r2SCAN meta-GGA run on EuCd2As2 (P-3m1) finished: largest atomic magnetic moment = 6.87 μ_B, magnetisation μ0M = 0.65 T, absolute value of the spin polarization at EF = 58 %, energy of the lowest non-ferromagnetic order relative to the ferromagnetic state = 1 meV per magnetic atom; vs lab value: saturation moment per atom = 1.4 μB (trigonal layered, 4 K, magnetometry)
r2SCAN meta-GGA run on KFeAs (P4/nmm) finished: largest atomic magnetic moment = 3.04 μ_B, magnetisation μ0M = 0.00 T, energy of the lowest non-ferromagnetic order relative to the ferromagnetic state = -323 meV per magnetic atom
r2SCAN meta-GGA run on MnCoNiAs (P4/nmm, #129) finished: largest atomic magnetic moment = 3.65 μ_B, magnetisation μ0M = 1.36 T, absolute value of the spin polarization at EF = 0.0 %, energy of the lowest non-ferromagnetic order relative to the ferromagnetic state = 40 meV per magnetic atom
r²SCAN+rVV10 run on Rb2Ba2V3F12 (P-3, #147) finished: largest atomic magnetic moment = 2.11 μ_B, magnetisation μ0M = 0.00 T, energy of the lowest non-ferromagnetic order relative to the ferromagnetic state = -159.8 meV per magnetic atom
r²SCAN+rVV10 run on Ba2N3 (P-1, #2) finished: largest atomic magnetic moment = 0.10 μ_B, magnetisation μ0M = 0.02 T, absolute value of the spin polarization at EF = 11 %, energy of the lowest non-ferromagnetic order relative to the ferromagnetic state = 23 meV per magnetic atom
r2SCAN meta-GGA run on Hf2VCo4NiB2 (P4/mbm) finished: largest atomic magnetic moment = 1.01 μ_B, magnetisation μ0M = 0.43 T, absolute value of the spin polarization at EF = 81 %, energy of the lowest non-ferromagnetic order relative to the ferromagnetic state = 8.1 meV per magnetic atom
r2SCAN meta-GGA run on GdPd6Tl (Fm-3m, #225) finished: largest atomic magnetic moment = 7.01 μ_B, magnetisation μ0M = 0.61 T, absolute value of the spin polarization at EF = 6 %, energy of the lowest non-ferromagnetic order relative to the ferromagnetic state = 6 meV per magnetic atom
r2SCAN meta-GGA run on Cs3Rb4Ba2Ni (C2/m, #12) finished: largest atomic magnetic moment = 0.31 μ_B, magnetisation μ0M = 0.00 T, absolute value of the spin polarization at EF = 1 %, energy of the lowest non-ferromagnetic order relative to the ferromagnetic state = 3 meV per magnetic atom
r2SCAN meta-GGA run on Er2MgCo2 (Cmmm) (remark: 4f moments left out) finished: largest atomic magnetic moment = 1.49 μ_B, magnetisation μ0M = 0.00 T, absolute value of the spin polarization at EF = 0.0 %, energy of the lowest non-ferromagnetic order relative to the ferromagnetic state = -36 meV per magnetic atom
r²SCAN+U run on Mg7Ni5O9(OH)3F3 (P3m1, #156) (remark: the magnetic order is undecided) finished: largest atomic magnetic moment = 1.68 μ_B, magnetisation μ0M = 0.00 T
r2SCAN meta-GGA run on MgV2H7 (I4/mmm, #139) finished: largest atomic magnetic moment = 1.28 μ_B, magnetisation μ0M = 0.00 T, absolute value of the spin polarization at EF = 0.0 %, energy of the lowest non-ferromagnetic order relative to the ferromagnetic state = -222 meV per magnetic atom
r2SCAN meta-GGA run on LaY2Al4 (Immm, #71) finished: largest atomic magnetic moment = 0.09 μ_B, magnetisation μ0M = 0.03 T, absolute value of the spin polarization at EF = 23 %, energy of the lowest non-ferromagnetic order relative to the ferromagnetic state = 4 meV per magnetic atom
r²SCAN+U run on Ba2CoTcO6 (Fm-3m, #225) finished: largest atomic magnetic moment = 2.63 μ_B, magnetisation μ0M = 0.18 T, energy of the lowest non-ferromagnetic order relative to the ferromagnetic state = 10 meV per magnetic atom
r²SCAN+rVV10 run on AgFeSe2 (Pmc2_1, #26) finished: largest atomic magnetic moment = 3.42 μ_B, magnetisation μ0M = 0.00 T, energy of the lowest non-ferromagnetic order relative to the ferromagnetic state = -448 meV per magnetic atom
r2SCAN meta-GGA run on ScCoH4 (Cmcm, #63) finished: largest atomic magnetic moment = 1.04 μ_B, magnetisation μ0M = 0.00 T, absolute value of the spin polarization at EF = 0.0 %, energy of the lowest non-ferromagnetic order relative to the ferromagnetic state = -112.9 meV per magnetic atom
r2SCAN meta-GGA run on Sc2Ti2IrB5 (Cmcm) (remark: the magnetic order is undecided) finished: largest atomic magnetic moment = 0.32 μ_B, magnetisation μ0M = 0.06 T, absolute value of the spin polarization at EF = 46 %, energy of the lowest non-ferromagnetic order relative to the ferromagnetic state = 0.0 meV per magnetic atom
r2SCAN meta-GGA run on Gd4Ni3Ru3Ga2 (C2/m, #12) finished: largest atomic magnetic moment = 7.14 μ_B, magnetisation μ0M = 1.59 T, absolute value of the spin polarization at EF = 25 %
r²SCAN+U run on NiMnSnO4 (Imma) finished: largest atomic magnetic moment = 4.22 μ_B, magnetisation μ0M = 0.41 T, energy of the lowest non-ferromagnetic order relative to the ferromagnetic state = -50 meV per magnetic atom
r2SCAN meta-GGA run on NiTe2 (Pa-3, #205) finished: largest atomic magnetic moment = 0.84 μ_B, magnetisation μ0M = 0.00 T, absolute value of the spin polarization at EF = 0.0 %, energy of the lowest non-ferromagnetic order relative to the ferromagnetic state = -31 meV per magnetic atom
GGA-PBE run on edgarite (FeNb3S6) finished: largest atomic magnetic moment = 0.70 μ_B, magnetisation μ0M = 0.00 T, absolute value of the spin polarization at EF = 0.0 %, energy of the lowest non-ferromagnetic order relative to the ferromagnetic state = -10 meV per magnetic atom; vs lab value: ordered moment = 3.8 μB (for Fe, 4.2 K)
r²SCAN+rVV10 run on MnGa2Se4 (I-4) finished: largest atomic magnetic moment = 4.28 μ_B; vs lab value: ordered moment = 4.8 μB (for Mn, neutron powder diffraction at 4.2 and 3 K)
r²SCAN+U run on NiCoO2 (R-3m) finished: largest atomic magnetic moment = 2.59 μ_B, magnetisation μ0M = 0.31 T, energy of the lowest non-ferromagnetic order relative to the ferromagnetic state = -86 meV per magnetic atom
r2SCAN meta-GGA run on CsCo4S4I (Cmmm, #65) (remark: the magnetic order is undecided) finished: largest atomic magnetic moment = 0.58 μ_B, magnetisation μ0M = 0.12 T, absolute value of the spin polarization at EF = 42 %, energy of the lowest non-ferromagnetic order relative to the ferromagnetic state = 0.0 meV per magnetic atom
r2SCAN meta-GGA run on CuCd2Mn3O8 (P-1) finished: largest atomic magnetic moment = 3.28 μ_B, magnetisation μ0M = 0.72 T, energy of the lowest non-ferromagnetic order relative to the ferromagnetic state = -28 meV per magnetic atom